{"formula": "Ag₃O", "sg": "#162", "case": "n-type carriers", "xc": "HSE06 + spin-orbit coupling", "S at carrier concentration 1e+18 cm⁻³ and T = 600 K [μV/K]": -97, "S at carrier concentration 1e+19 cm⁻³ and T = 600 K [μV/K]": -104, "S at carrier concentration 1e+20 cm⁻³ and T = 600 K [μV/K]": -122, "S at carrier concentration 1e+21 cm⁻³ and T = 600 K [μV/K]": -33}
{"formula": "BaB6", "sg": "Pm-3m", "experiment": "volume = 11.11 Å³/atom (diffraction)", "xc": "PET-OMat-S (machine-learned potential)", "atomic volume [Å³/atom]": 11.2}
{"formula": "BaSrAs2", "sg": "Cm", "xc": "r²SCAN+rVV10", "electric field gradient (EFG) V_zz at barium nuclei [×10²¹ V/m²]": 7.90, "Ba-site field-gradient asymmetry parameter": 0.06, "Ba quadrupolar coupling constant C_Q (absolute value) [MHz]": 45.1, "frequency of the uppermost Ba NQR line [MHz]": 22.5, "electric field gradient (EFG) V_zz at strontium nuclei [×10²¹ V/m²]": 2.78, "Sr-site field-gradient asymmetry parameter": 0.80}
{"formula": "NASICON-type NaHf₂(AsO₄)₃", "xc": "DFT (r2SCAN)", "shear modulus [GPa]": 44.4, "Young modulus [GPa]": 114, "Poisson ratio": 0.28, "density [g/cm^3]": 4.76, "bulk modulus under hydrostatic loading [GPa]": 83.0, "elastic anisotropy (universal index)": 0.32}
{"formula": "Ta₂Nb₂C₃", "sg": "#160", "xc": "DFT (r2SCAN)", "formation energy from the elements [eV per atom]": -0.67}
{"formula": "HfSeS", "sg": "#156", "xc": "r²SCAN+rVV10", "shear modulus [GPa]": 25.8, "Young modulus [GPa]": 62.7, "Poisson ratio": 0.22, "density [g/cm^3]": 6.74, "bulk modulus under hydrostatic loading [GPa]": 28.8, "elastic anisotropy (universal index)": 4.7}
{"formula": "Cu₃MgV₄O₁₄", "sg": "#1", "xc": "r²SCAN+U, Reuss's bound at 300 K", "Reuss-averaged bulk modulus at 300 K from r2SCAN with a Hubbard U correction [GPa]": 66.8}
{"formula": "CaZnSnO₄", "sg": "#74", "xc": "DFT (r2SCAN)", "E_hull [meV/atom]": 94, "E_coh [eV per atom]": 4.76, "density [g/cm^3]": 5.18, "SOC-corrected formation energy [eV per atom]": -2.156}
{"formula": "Pnma PrScO3(101) on P4mm PbTiO3(100)", "xc": "r²SCAN+rVV10", "work of separation per unit area [J/m2]": 2.76, "shortest interatomic distance across the interface [angstrom]": 1.84, "interface dipole barrier [eV]": -0.67}
{"formula": "TiNbRh₆Pb₄", "sg": "#65", "xc": "DFT (r2SCAN)", "remark": "doubtful", "b [angstrom]": 19.38}
{"formula": "ZnZrNb₂O₈", "sg": "#3", "case": "Nd_Zn center, in the growth regime where the defect forms most readily", "xc": "r²SCAN with HSE06 band edges", "remark": "further charges may be stable", "energy of defect formation with the Fermi level at the gap centre [eV]": -0.48}
{"formula": "La₅Sb₄S", "sg": "#87", "xc": "r²SCAN+rVV10", "spectral width of the hyperbolic regime [eV]": 0.00, "⟨ε_2^inter⟩ (800–2500 nm)": 2.6}
{"formula": "InSbO₃", "sg": "#160", "case": "under 4.5 GPa pressure", "xc": "DFT (r2SCAN)", "static ε_r": 9.4}
{"formula": "CoRhIn₂", "sg": "#225", "case": "double counting: fixed, bands: r2scan, kelvin: 600", "xc": "r²SCAN+DMFT at 600 K with a fixed double counting, paramagnetic", "PM-state E_gap (DMFT) [eV]": 0.0, "largest screened local moment along one axis from paramagnetic DMFT [Bohr magnetons]": 0.59, "largest equal-time local moment ⟨m_z²⟩^(1/2) from dynamical mean-field theory (DMFT) [Bohr magnetons]": 1.48}
{"formula": "CaLa₂Sn", "sg": "#123", "xc": "DFT (r2SCAN)", "worst-axis resistivity scaling figure of merit ρ_0 × λ [×10⁻¹⁶ Ω m²]": 26.2}
{"formula": "cubic Rb₂Se(111)/tetragonal Ba₃SiO₅(110) interface", "xc": "r²SCAN+rVV10", "work of separation per unit area [J/m2]": 0.75, "shortest interatomic distance across the interface [angstrom]": 2.53, "interface dipole barrier [eV]": -0.54}
{"formula": "Ba₂Co₂Ge₂C", "sg": "#2", "xc": "DFT (r2SCAN)", "unscreened Drude ħω_p [eV]": 2.82, "lowest of the three principal unscreened plasma energies [eV]": 1.61, "ħω of the lowest plasmon [eV]": 10.83, "solar absorptance of an opaque sample [%]": 54, "daylight transmittance of a 10 nm film [%]": 41, "spectral width of the hyperbolic regime [eV]": 0.00}
{"formula": "AgAuO₂", "sg": "#14", "xc": "DFT (r2SCAN)", "κ_L along the highest-κ direction at 300 K (r2SCAN, BTE) [W/m·K]": 8.99}
{"formula": "C₆H₈AgN₃O₂", "sg": "#4", "xc": "r²SCAN+rVV10", "formation energy from the elements [eV per atom]": -0.27}
{"formula": "HgRuF₆", "sg": "#2", "xc": "DFT (r2SCAN)", "conduction-band effective mass 21° off the bc-plane normal [m₀]": 2.0, "electron effective mass along a direction 22° from [011̄] [m₀]": 2.2, "electron effective mass along a direction 11° from [011] [m₀]": 4.3}
{"formula": "Hf₂NiGeSi", "sg": "#12", "xc": "DFT (r2SCAN)", "Fermi-level DOS projected onto Hf 5d orbitals (per eV per Hf atom)": 0.88, "Fermi-level DOS projected onto Ni 3d orbitals (per eV per Ni atom)": 0.52, "Fermi-level DOS projected onto Ge 4s orbitals (per eV per Ge atom)": 0.007, "Fermi-level DOS projected onto Ge 4p orbitals (per eV per Ge atom)": 0.13, "Fermi-level DOS projected onto Si 3p orbitals (per eV per Si atom)": 0.14}
{"formula": "AcNp₂O₈", "sg": "#12", "xc": "DFT (r2SCAN)", "net magnetic moment μ [Bohr magnetons per atom]": 0.09}
{"formula": "YCrF₆", "sg": "#225", "xc": "r²SCAN+U", "formation energy from the elements [eV per atom]": -3.73}
{"formula": "Ba₃Sc₄O₉", "sg": "#166", "case": "V_Sc center, 6c (0, 0, 0.28)", "xc": "hybrid DFT (HSE06)", "remark": "further charges may be stable", "triple donor level (+2/+3) above E_v [eV]": 0.32, "triple donor level (+2/+3) below E_c [eV]": 4.64, "double donor level (+1/+2) above E_v [eV]": 0.46, "double donor level (+1/+2) below E_c [eV]": 4.49, "transition level (−3/+1) above E_v [eV]": 1.36, "transition level (−3/+1) below E_c [eV]": 3.60}
{"formula": "CeFeSi", "sg": "#129", "xc": "DFT (r2SCAN)", "largest spin magnetic moment in an atom-centered sphere [Bohr magnetons]": 1.48}
{"formula": "ZnP₄O₁₁", "sg": "#2", "xc": "DFT (r2SCAN)", "effective hole mass along a direction tilted 15° from the normal to the a–b plane [m₀]": 2.7, "hole effective mass m_h* at 11° to the [11̄0] axis [m₀]": 4.6}
{"formula": "SrCO₃(110) surface", "sg": "#40", "case": "t_film = 8.0 Å", "xc": "DFT (LDA)", "valence band maximum below the vacuum level [eV]": 5.41}
{"formula": "TiNiSi-type TiPtGe", "xc": "r²SCAN + spin-orbit coupling", "remark": "The undoped crystal's own electrons and holes change the coefficient by 10 μV/K or more up to 10²⁰ per cm³ at 300 K, up to 10²¹ at 600 K and up to 10²¹ at 900 K, and the second set's often at heavier doping and lower temperature too. Those values hang on the overlap, and on giving electrons and holes the same relaxation time. HSE06 gives these bands no gap", "S_undoped(300 K) with DOS scattering [μV/K]": -26, "S_undoped(600 K) with DOS scattering [μV/K]": -29, "S_undoped(900 K) with DOS scattering [μV/K]": -20}
{"formula": "Fe₄NiPt₄", "sg": "#139", "xc": "hybrid DFT (HSE06)", "computed E_gap [eV]": 0.00}
{"formula": "NaVIO6", "sg": "P312", "xc": "DFT (r2SCAN)", "V quadrupolar coupling constant C_Q (absolute value) [MHz]": 10.3, "frequency of the uppermost V NQR line [MHz]": 2.17, "electric field gradient (EFG) V_zz at iodine nuclei [×10²¹ V/m²]": 2.90, "I-site field-gradient asymmetry parameter": 0.78, "I quadrupolar coupling constant C_Q (absolute value) [MHz]": 48.2, "frequency of the uppermost I NQR line [MHz]": 13.2}
{"formula": "Sr₅Zn₂", "sg": "#15", "xc": "DFT (r2SCAN)", "atomic volume [Å³/atom]": 41.8}
{"formula": "LaNi₂B₂C", "sg": "#139", "xc": "DFT (r2SCAN)", "T_c (μ* = 0.10) [K]": 0.22, "T_c (μ* = 0.16) [K]": 0.00}